Calculated properties

With r²SCAN, we obtain for the calcium cobalt copper oxide CaCoCu2O4 (space group P4/mmm, no. 123) (remark: doubtful) a min. optical phonon freq. at Γ (imag. as negative) of 75.05 cm⁻¹.

Calculations on RuNiAgAl2 intermetallic (space group I4mm, no. 107) (+1.5% biaxial strain in the (001) plane) with r2SCAN+rVV10 (remark: doubtful: the average over energy may be far from the value at the Fermi level itself, and can even change the other way) yield a N(E) within ~0.2 eV of E_F of 0.385 states/eV per atom.

With r²SCAN, we obtain for Ba2YPdO6 (space group Fm-3m) a number of 2p electrons per oxygen atom in filled states of 5.0 and a centre of gravity of the occupied O 2p states with respect to the Fermi energy of -1.84 eV.

Calculations on BaBiZnF7 (space group P21/c) with r2SCAN+rVV10 yield a mass per unit volume of 6.31 g/cm³, an energy above the lowest-energy combination of other phases of 36 meV atom⁻¹ and an E_coh of 4.39 eV atom⁻¹.

Calculations on Sn2HfSiO8 (space group Cmmm, no. 65) with r²SCAN yield a formation energy of -2.50 eV atom⁻¹.

With r²SCAN, we obtain for CuNbO3F (space group P-1, no. 2) (at 300 K) a phonon frequency at which cumulative κ_lat reaches 50% of the total of 65 cm⁻¹ and a phonon frequency at which cumulative κ_lat reaches 90% of the total of 272 cm⁻¹.

Calculations on the C2H2F3KO4S (101) surface (space group P21/c, no. 14) (terminated by F (out of KHSF), with C (out of COF), a half-occupied layer of F, OF (out of COF), H, C, 2 O, O, KHSF, KHS (out of KHSF) and O beneath, from the bulk band edges) with r2SCAN+rVV10 yield a surface ionisation energy of 7.49 eV.

With r²SCAN, we obtain for MnPt2Ga2 intermetallic (space group Pmmn, no. 59) a formation energy of -0.63 eV atom⁻¹.

Calculations on the chromium phosphide Cr4P3 (space group C2/m, no. 12) with r²SCAN yield an average Bader charge of Cr of 0.92 e and an average Bader charge of P of -1.23 e.

With r2SCAN+rVV10, we obtain for the francium thallium indium bromide Fr2TlInBr6 (space group Fm-3m, no. 225) an electric field gradient V_zz at Fr of 0.00 ×10²¹ V/m², an electric field gradient V_zz at Tl of 0.00 ×10²¹ V/m², an electric field gradient V_zz at In of 0.00 ×10²¹ V/m², an electric field gradient V_zz at Br of 26.4 ×10²¹ V/m², a η of the EFG at Br of 0.00 and a size of the Br NMR quadrupolar coupling C_Q of 197 MHz.

With HSE06, we obtain for O-site C (C_O) in SbP5O14 (space group Pnma, no. 62) (site 8d at 0.12 0.5 0.68) a charge-state transition level (+2/+1) referenced to the VBM of 1.38 eV, a charge-state transition level (+2/+1) under the CBM of 4.94 eV, a charge-state transition level (−1/−2) referenced to the VBM of 3.32 eV and a charge-state transition level (−1/−2) under the CBM of 3.00 eV.

With LDA, we obtain for LaSiO (space group R-3m, no. 166) a formation energy of -2.31 eV atom⁻¹.

With r²SCAN, we obtain for ZnBeS2 (space group P3m1) a pressure coefficient of the band gap dE_g/dP of -20.7 meV/GPa, a calculated bandgap volume deformation potential α_V of 1.76 eV, a calculated logarithmic volume derivative of the minimum direct bandgap of -4.00 eV and a hydrostatic bulk modulus of 85.0 GPa.

Calculations on a Te vacancy (V_Te) in GeAs4Te7 (space group P-3m1, no. 164) (site 2d at 1/3 2/3 0.65, in the growth that favours it most) with r2SCAN+rVV10 with HSE06 band edges (remark: further charges may be stable) yield a midgap formation energy of 0.93 eV.

With r2SCAN+rVV10, we obtain for CuCd2AlTe4 (space group I-42m) an elastic shear modulus of 18 GPa and a Young's modulus E of 49 GPa.

With r²SCAN, we obtain for stillwellite-type barium borophosphate (at 300 K) a phonon frequency at which cumulative κ_lat reaches 50% of the total of 59 cm⁻¹ and a phonon frequency at which cumulative κ_lat reaches 90% of the total of 582 cm⁻¹.

With r2SCAN+rVV10, we obtain for TiNb2Se4S2 (space group R3m) an electric field gradient V_zz at Ti of -4.83 ×10²¹ V/m², a η of the EFG at Ti of 0.00, a size of the Ti NMR quadrupolar coupling C_Q of 28.9 MHz and a max. NQR freq. (Ti) of 6.18 MHz.

Calculations on foordite tin niobate (-3.6% uniaxial strain along [100]) with DD-RSH-CAM yield a calculated band gap of 2.78 eV. In the lab, unstrained SnNb2O6 (C2/c) shows an optical gap of 2.33 eV (roughly, with about 2.45 eV in most powders from a flux, at an unstated temperature, by diffuse reflectance).

Calculations on MgMn2(PO4)2 (space group Amm2, no. 38) with r2SCAN+U yield an energy separation to the next valence band of the same spin of 0.03 eV.

With r2SCAN+rVV10 with HSE06 band edges, we obtain for a Te vacancy (V_Te) in magnesium telluride (space group F-43m, no. 216) (remark: further charges may be stable) a number of singly occupied orbitals in the +2 charge state of 0.00, a number of singly occupied orbitals in the 0 charge state of 0.00 and a number of singly occupied orbitals in the -1 charge state of 1.

Calculations on the scandium hafnium tantalum nitride Sc3Hf4TaN8 (space group R-3m, no. 166) with r²SCAN yield a 3d-projected local density of states at the Fermi level per eV per scandium atom of 0.33, a 5d-projected local density of states at the Fermi level per eV per hafnium atom of 0.37, a 5d-projected local density of states at the Fermi level per eV per tantalum atom of 0.80 and a 2p-projected local density of states at the Fermi level per eV per nitrogen atom of 0.086.

With r²SCAN, we obtain for the barium calcium aluminum germanide Ba2Ca3Al3Ge4 (space group P-62m, no. 189) a C11 of 73.6 GPa, a C12 of 36.0 GPa, a C13 of 15.4 GPa, a C33 of 110 GPa and a C44 of 25.3 GPa.

Calculations on CsYGe2Cl8 (space group P-1, no. 2) with r2SCAN+rVV10 yield a number of 5p electrons per cesium atom in filled states of 6.0, a barycentre of the filled part of the Cs 5p band referenced to the valence band edge E_v of -6.40 eV, a number of 4d electrons per yttrium atom in filled states of 1.6, a number of 4s electrons per germanium atom in filled states of 1.9, a barycentre of the filled part of the Ge 4s band referenced to the valence band edge E_v of -5.10 eV and a number of 4p electrons per germanium atom in filled states of 1.6.

With r2SCAN+rVV10 with HSE06 band edges, we obtain for I4/mmm XeF2(101) on P42/nmc ZrO2(001) an E_v(XeF2) - E_v(ZrO2) of -0.388 eV and an E_c(XeF2) - E_c(ZrO2) of -2.20 eV.